Computed values

At the r2SCAN+rVV10 level, Cs3LaY2S6 [C2/m] shows a high-frequency edge of the phonon DOS of 301 cm-1, a maximum ωLO(Γ) of 301 cm-1, a mean phonon frequency of 153 cm-1, an equivalent Debye temperature for the first phonon frequency moment of 294 K, a widest gap in the phonon density of states of 20 cm-1 and a zero-point energy correction of 28.5 meV atom⁻¹.
At the r2SCAN+U level, GdTiO3 [Pnma] shows a high-frequency edge of the phonon DOS of 647 cm-1, a maximum ωLO(Γ) of 642 cm-1, a mean phonon frequency of 326 cm-1, an equivalent Debye temperature for the first phonon frequency moment of 625 K, a widest gap in the phonon density of states of 56 cm-1 and a zero-point energy correction of 60.6 meV atom⁻¹.
According to r2SCAN+rVV10, rhombohedral TlTmS2 [R-3m, rhombohedral] has a high-frequency edge of the phonon DOS of 296 cm-1, a maximum ωLO(Γ) of 296 cm-1, a mean phonon frequency of 149 cm-1, an equivalent Debye temperature for the first phonon frequency moment of 286 K, a widest gap in the phonon density of states of 41 cm-1 and a zero-point energy correction of 27.7 meV atom⁻¹.
At the r2SCAN+rVV10 level, cubic ZnIr2Te4 [Fd-3m, cubic] shows a high-frequency edge of the phonon DOS of 209 cm-1, a mean phonon frequency of 144 cm-1, an equivalent Debye temperature for the first phonon frequency moment of 277 K, a widest gap in the phonon density of states of 0 cm-1, a zero-point energy correction of 26.8 meV atom⁻¹ and a cv at 298 K of 0.174 J g⁻¹ K⁻¹.
According to r2SCAN+rVV10, triclinic InSe3 [P1, triclinic] has a high-frequency edge of the phonon DOS of 242 cm-1, a maximum ωLO(Γ) of 239 cm-1, a mean phonon frequency of 131 cm-1, an equivalent Debye temperature for the first phonon frequency moment of 251 K, a widest gap in the phonon density of states of 20 cm-1 and a zero-point energy correction of 24.3 meV atom⁻¹.
According to DFT-r2SCAN, tetragonal Mg4GeSi [P4/mmm, tetragonal] has a high-frequency edge of the phonon DOS of 353 cm-1, a mean phonon frequency of 213 cm-1, an equivalent Debye temperature for the first phonon frequency moment of 409 K, a widest gap in the phonon density of states of 0 cm-1, a zero-point energy correction of 39.7 meV atom⁻¹ and a cv at 298 K of 0.688 J g⁻¹ K⁻¹.
According to DFT-r2SCAN, NaPr2(SO4)2F3 [C2/c] has a high-frequency edge of the phonon DOS of 1240 cm-1, a maximum ωLO(Γ) of 1240 cm-1, a mean phonon frequency of 423 cm-1, an equivalent Debye temperature for the first phonon frequency moment of 811 K, a widest gap in the phonon density of states of 345 cm-1 and a zero-point energy correction of 78.6 meV atom⁻¹.
According to DFT-r2SCAN, rhombohedral Hf4C3 [R-3m, rhombohedral] has a high-frequency edge of the phonon DOS of 678 cm-1, a mean phonon frequency of 328 cm-1, an equivalent Debye temperature for the first phonon frequency moment of 628 K, a widest gap in the phonon density of states of 201 cm-1, a zero-point energy correction of 60.9 meV atom⁻¹ and a cv at 298 K of 0.183 J g⁻¹ K⁻¹.
According to DFT-r2SCAN, orthorhombic MgSiN2 [Pna21, orthorhombic] has a high-frequency edge of the phonon DOS of 1036 cm-1, a maximum ωLO(Γ) of 1036 cm-1, a mean phonon frequency of 531 cm-1, an equivalent Debye temperature for the first phonon frequency moment of 1018 K, a widest gap in the phonon density of states of 13 cm-1 and a zero-point energy correction of 98.7 meV atom⁻¹. In experiments on it, the Debye temperature is 900 K (polycrystal, from elastic constants).
At the DFT-r2SCAN level, La2SiO5 [P21/c] shows a high-frequency edge of the phonon DOS of 987 cm-1, a maximum ωLO(Γ) of 987 cm-1, a mean phonon frequency of 373 cm-1, an equivalent Debye temperature for the first phonon frequency moment of 715 K, a widest gap in the phonon density of states of 223 cm-1 and a zero-point energy correction of 69.3 meV atom⁻¹.
At the r2SCAN+U level, gamma-MnO2 [C2/m, monoclinic] shows a high-frequency edge of the phonon DOS of 810 cm-1, a mean phonon frequency of 447 cm-1, an equivalent Debye temperature for the first phonon frequency moment of 858 K, a widest gap in the phonon density of states of 25 cm-1, a zero-point energy correction of 83.2 meV atom⁻¹ and a cv at 298 K of 0.586 J g⁻¹ K⁻¹.
At the DFT-r2SCAN level, rhombohedral TlAsF6 [R-3, rhombohedral] shows a high-frequency edge of the phonon DOS of 720 cm-1, a maximum ωLO(Γ) of 720 cm-1, a mean phonon frequency of 302 cm-1, an equivalent Debye temperature for the first phonon frequency moment of 579 K, a widest gap in the phonon density of states of 138 cm-1 and a zero-point energy correction of 56.1 meV atom⁻¹.
At the r2SCAN+rVV10 level, rhombohedral SrLaAsTe [R3m, rhombohedral] shows a high-frequency edge of the phonon DOS of 197 cm-1, a maximum ωLO(Γ) of 197 cm-1, a mean phonon frequency of 112 cm-1, an equivalent Debye temperature for the first phonon frequency moment of 215 K, a widest gap in the phonon density of states of 0 cm-1 and a zero-point energy correction of 20.9 meV atom⁻¹.
According to r2SCAN+U, rhombohedral MgNiO2 [R-3m, rhombohedral] has a high-frequency edge of the phonon DOS of 664 cm-1, a maximum ωLO(Γ) of 650 cm-1, a mean phonon frequency of 364 cm-1, an equivalent Debye temperature for the first phonon frequency moment of 697 K, a widest gap in the phonon density of states of 0 cm-1 and a zero-point energy correction of 67.6 meV atom⁻¹.
According to r2SCAN+rVV10, monoclinic Sn3Se2S2 [C2/m, monoclinic] has a high-frequency edge of the phonon DOS of 309 cm-1, a maximum ωLO(Γ) of 309 cm-1, a mean phonon frequency of 139 cm-1, an equivalent Debye temperature for the first phonon frequency moment of 266 K, a widest gap in the phonon density of states of 0 cm-1 and a zero-point energy correction of 25.8 meV atom⁻¹.
At the DFT-r2SCAN level, trigonal LaMgIrO6 [P312, trigonal] (remark: has imaginary modes; may be too low, without LO-TO splitting) shows a high-frequency edge of the phonon DOS of 759 cm-1.
At the DFT-r2SCAN level, Bi3Al5S12 [Ia-3d] shows a high-frequency edge of the phonon DOS of 504 cm-1, a mean phonon frequency of 229 cm-1, an equivalent Debye temperature for the first phonon frequency moment of 439 K, a widest gap in the phonon density of states of 0 cm-1, a zero-point energy correction of 42.6 meV atom⁻¹ and a cv at 298 K of 0.385 J g⁻¹ K⁻¹.
According to DFT-r2SCAN, Sr2(CN2)F2 [P-3m1] has a high-frequency edge of the phonon DOS of 2185 cm-1, a maximum ωLO(Γ) of 2185 cm-1, a mean phonon frequency of 389 cm-1, an equivalent Debye temperature for the first phonon frequency moment of 745 K, a widest gap in the phonon density of states of 726 cm-1 and a zero-point energy correction of 72.3 meV atom⁻¹.
According to r2SCAN+U, orthorhombic FrNiAlF6 [Imma, orthorhombic] has a high-frequency edge of the phonon DOS of 698 cm-1, a maximum ωLO(Γ) of 681 cm-1, a mean phonon frequency of 295 cm-1, an equivalent Debye temperature for the first phonon frequency moment of 565 K, a widest gap in the phonon density of states of 0 cm-1 and a zero-point energy correction of 54.8 meV atom⁻¹.
According to DFT-r2SCAN, beta-Tm2Si2O7 has a high-frequency edge of the phonon DOS of 1166 cm-1, a maximum ωLO(Γ) of 1166 cm-1, a mean phonon frequency of 450 cm-1, an equivalent Debye temperature for the first phonon frequency moment of 863 K, a widest gap in the phonon density of states of 158 cm-1 and a zero-point energy correction of 83.7 meV atom⁻¹.
According to DFT-r2SCAN, ScWN3 [P21/m] has a high-frequency edge of the phonon DOS of 1019 cm-1, a maximum ωLO(Γ) of 1019 cm-1, a mean phonon frequency of 414 cm-1, an equivalent Debye temperature for the first phonon frequency moment of 795 K, a widest gap in the phonon density of states of 0 cm-1 and a zero-point energy correction of 77.0 meV atom⁻¹.
At the DFT-r2SCAN level, tetragonal BaWO4 [I41/amd, tetragonal] shows a high-frequency edge of the phonon DOS of 957 cm-1, a mean phonon frequency of 335 cm-1, an equivalent Debye temperature for the first phonon frequency moment of 642 K, a widest gap in the phonon density of states of 438 cm-1, a zero-point energy correction of 62.2 meV atom⁻¹ and a cv at 298 K of 0.302 J g⁻¹ K⁻¹.
At the r2SCAN+rVV10 level, monoclinic CsPaOS2 [P21/m, monoclinic] shows a high-frequency edge of the phonon DOS of 839 cm-1, a maximum ωLO(Γ) of 837 cm-1, a mean phonon frequency of 192 cm-1, an equivalent Debye temperature for the first phonon frequency moment of 369 K, a widest gap in the phonon density of states of 434 cm-1 and a zero-point energy correction of 35.8 meV atom⁻¹.
According to DFT-r2SCAN, ScPO4 [P63mc] has a high-frequency edge of the phonon DOS of 1206 cm-1, a mean phonon frequency of 478 cm-1, an equivalent Debye temperature for the first phonon frequency moment of 918 K, a widest gap in the phonon density of states of 374 cm-1, a zero-point energy correction of 89.0 meV atom⁻¹ and a cv at 298 K of 0.706 J g⁻¹ K⁻¹.
According to DFT-r2SCAN, MgHgS2 [P3m1] has a high-frequency edge of the phonon DOS of 379 cm-1, a maximum ωLO(Γ) of 378 cm-1, a mean phonon frequency of 194 cm-1, an equivalent Debye temperature for the first phonon frequency moment of 373 K, a widest gap in the phonon density of states of 14 cm-1 and a zero-point energy correction of 36.1 meV atom⁻¹.
According to DFT-r2SCAN, orthorhombic MgMnTiS4 [Imma, orthorhombic] has a high-frequency edge of the phonon DOS of 386 cm-1, a mean phonon frequency of 213 cm-1, an equivalent Debye temperature for the first phonon frequency moment of 409 K, a widest gap in the phonon density of states of 27 cm-1, a zero-point energy correction of 39.6 meV atom⁻¹ and a cv at 298 K of 0.619 J g⁻¹ K⁻¹.
At the r2SCAN+rVV10 level, tetragonal AgAlTe2 [I-42d, tetragonal] shows a high-frequency edge of the phonon DOS of 336 cm-1, a maximum ωLO(Γ) of 332 cm-1, a mean phonon frequency of 145 cm-1, an equivalent Debye temperature for the first phonon frequency moment of 277 K, a widest gap in the phonon density of states of 137 cm-1 and a zero-point energy correction of 26.9 meV atom⁻¹.
At the DFT-r2SCAN level, ScNi4Au [F-43m] shows a high-frequency edge of the phonon DOS of 353 cm-1, a mean phonon frequency of 179 cm-1, an equivalent Debye temperature for the first phonon frequency moment of 343 K, a widest gap in the phonon density of states of 11 cm-1, a zero-point energy correction of 33.2 meV atom⁻¹ and a cv at 298 K of 0.293 J g⁻¹ K⁻¹.
According to DFT-r2SCAN, monoclinic CuAsOSe [P21, monoclinic] has a high-frequency edge of the phonon DOS of 790 cm-1, a maximum ωLO(Γ) of 790 cm-1, a mean phonon frequency of 216 cm-1, an equivalent Debye temperature for the first phonon frequency moment of 414 K, a widest gap in the phonon density of states of 98 cm-1 and a zero-point energy correction of 40.1 meV atom⁻¹.
According to DFT-r2SCAN, Li4OsH6 [R-3c] has a high-frequency edge of the phonon DOS of 1958 cm-1, a mean phonon frequency of 707 cm-1, an equivalent Debye temperature for the first phonon frequency moment of 1356 K, a widest gap in the phonon density of states of 749 cm-1, a zero-point energy correction of 131.5 meV atom⁻¹ and a cv at 298 K of 0.664 J g⁻¹ K⁻¹.
At the DFT-r2SCAN level, tetragonal BaPdSi3 [I4mm, tetragonal] shows a high-frequency edge of the phonon DOS of 336 cm-1, a mean phonon frequency of 185 cm-1, an equivalent Debye temperature for the first phonon frequency moment of 354 K, a widest gap in the phonon density of states of 10 cm-1, a zero-point energy correction of 34.4 meV atom⁻¹ and a cv at 298 K of 0.352 J g⁻¹ K⁻¹. In experiments on BaPdSi3 (I4mm), the Debye temperature is 344 K (polycrystal, calorimetric, low-temperature heat capacity).
According to r2SCAN+rVV10, rhombohedral KAgBr3 [R-3c, rhombohedral] (remark: has imaginary modes; may be too low, without LO-TO splitting) has a high-frequency edge of the phonon DOS of 196 cm-1.